Computed values

We ran r2SCAN on Gd₃ScO₆ in R3̄, no. 148 and found that its elastic constant C15 is 8.4 GPa.
When LiIn2N2 in P63/mmc is calculated with r2SCAN, the bulk modulus B is 107 GPa.
When HfZrO4 in I41md is calculated with r2SCAN (remark: signs depend on the cell's orientation), the piezoelectric constant d15 is 0.1 pC/N, the piezoelectric constant d31 is 0.0 pC/N and the piezoelectric constant d33 is 0.0 pC/N.
We ran r2SCAN on La₄Ti₃O₁₂ in R3̄, no. 148 and found that its mean Bader basin volume V_Bader of La is 17.3 Å³, its mean Bader basin volume V_Bader of Ti is 6.8 Å³ and its mean Bader basin volume V_Bader of O is 12.1 Å³.
When Mn₃Fe in Immm, no. 71 is calculated with r2SCAN, the Mn 3d electron count per atom (filled states) is 5.7, the centroid of the occupied Mn 3d PDOS (E_F = 0) is -2.95 eV, the Fe 3d electron count per atom (filled states) is 7.0 and the centroid of the occupied Fe 3d PDOS (E_F = 0) is -1.64 eV.
When electrons in α-V₂O₅ is calculated with r²SCAN + spin-orbit coupling, the thermoelectric power at 300 K and a carrier density of 1e+18 cm⁻³ is -638 uV/K, the thermoelectric power at 300 K and a carrier density of 1e+19 cm⁻³ is -440 uV/K, the thermoelectric power at 300 K and a carrier density of 1e+20 cm⁻³ is -247 uV/K and the thermoelectric power at 300 K and a carrier density of 1e+21 cm⁻³ is -90 uV/K.
When La₂FeGa₂Ge₄ in I4/mmm, no. 139 is calculated with r2SCAN (remark: metallic, and in good metals electrons carry most of the heat), the K/G is 1.99, the longitudinal sound velocity v_L is 4.28 km/s, the transverse elastic wave velocity v_t is 2.34 km/s, the mean sound speed is 2.61 km/s, the Debye temperature (Θ_D) is 286 K and the theoretical minimum κ_L is 0.67 W m-1 K-1.
We ran r2SCAN on Sc₁₂NbC₇ in R3̄, no. 148 and found that its Sc 3d partial density of states at the Fermi level per eV per Sc atom is 0.63, its Nb 4d partial density of states at the Fermi level per eV per Nb atom is 0.75 and its C 2p partial density of states at the Fermi level per eV per C atom is 0.082.
We ran r2SCAN on Mg₂ZnGa₅ in Pbam, no. 55 and found that its bulk modulus B is 61 GPa.
We ran r²SCAN+U shifted to the HSE06 gap on Mg2Mn3O7 in P-1 and found that its index of refraction at 589 nm along a principal axis tilted 35° from b is 2.14, its refractive index at 589 nm for light polarized at 62° to a is 2.35 and its n at 589 nm along the indicatrix axis 27° from the crystallographic c axis is 2.56.
When C15H7FO2 in P-1 is calculated with r²SCAN+rVV10, the elastic constant C44 is 8.2 GPa, the elastic constant C55 is 5.9 GPa, the elastic constant C66 is 4.9 GPa, the elastic constant C14 is -0.2 GPa, the elastic constant C15 is 1.8 GPa and the elastic constant C16 is -0.8 GPa.
We ran HSE06 + spin-orbit coupling on electrons in BaCN₂ in R3̄c, no. 167 and found that its thermoelectric power at 300 K and a carrier density of 1e+18 cm⁻³ is -467 uV/K, its thermoelectric power at 300 K and a carrier density of 1e+19 cm⁻³ is -272 uV/K, its thermoelectric power at 300 K and a carrier density of 1e+20 cm⁻³ is -105 uV/K and its thermoelectric power at 300 K and a carrier density of 1e+21 cm⁻³ is -21 uV/K.
When Co₈NiGe in Cmmm, no. 65 is calculated with r2SCAN, the density is 9.06 g/cm^3, the atomization energy per atom is 4.64 eV per atom and the N(E_F) is 0.72 per eV per atom.
When interstitial B in calcite-type ScBO3 in R-3c is calculated with HSE06 (remark: further charges may be stable), the trap depth E_c − E_t (+3/+1) is 2.74 eV.
We ran PBEsol on Ag₃VTe₄ in P4̄3m, no. 215 and found that its volume per atom is 30.8 Å³/atom.
When Ba₄PBiO in I4mm, no. 107 is calculated with PET-OMAD-S (machine-learned potential), the VRH shear modulus G is 13.88 GPa, the Young's modulus (Voigt–Reuss–Hill average) is 36.68 GPa, the second-order elastic constant C11 is 47.22 GPa, the second-order elastic constant C12 is 34.76 GPa, the second-order elastic constant C13 is 20.06 GPa and the second-order elastic constant C33 is 64.20 GPa.
When Ca3Ga2O6 in I4/mmm is calculated with r²SCAN+rVV10, the elastic shear modulus is 55 GPa and the Young's modulus of elasticity is 146 GPa.
We ran r²SCAN + spin-orbit coupling on holes in ordered MgSe₀.₇₅S₀.₂₅ in Pm3̄m, no. 221 and found that its largest ratio of power factor to scattering time at 300 K with a thermopower of at least 100 μV/K in magnitude is 12 ×10¹⁰ W/(m K² s).
We ran rev-vdW-DF2 on FrK₃Cl₄ in Cmmm, no. 65 and found that its ΔH_f is -2.07 eV per atom.
When Fe₃Al₂Si₄ in Cmcm, no. 63 is calculated with PET-OMat (a learned potential that was trained on PBE), at its own relaxed structure and not DFT's, the volume per atom is 12.5 Å³/atom. In experiments on Fe3Al2Si4 (Cmcm), the volume is 12.81 Å³/atom (293 K, diffraction).
We ran r²SCAN+rVV10 on zinc-blende CdSe in F-43m (at 300 K) and found that its size of cubic forces relative to harmonic forces in per cent for classical thermal motion is 25, its percent 4-phonon contribution to τ⁻¹ of heat-carrying phonons is 42 and its coherence contribution to lattice thermal conductivity in percent is 2.
When MoAl₃ in C2/m, no. 12 is calculated with r2SCAN (remark: without LO-TO splitting), the top zone-centre optical mode is 418 cm⁻¹.
We ran PBEsol on NbIrAgAl in F4̄3m, no. 216 and found that its frequency of the lowest Γ-point optical mode (negative values denote imaginary frequencies) is 97.39 cm⁻¹.
We ran r2SCAN on a neutral silver-on-hafnium antisite in HfPd₂Ag in P4/mmm, no. 123 (cell size N_atoms = 32) and found that its N(E) within ~0.4 eV of E_F is 0.316 states/eV per atom.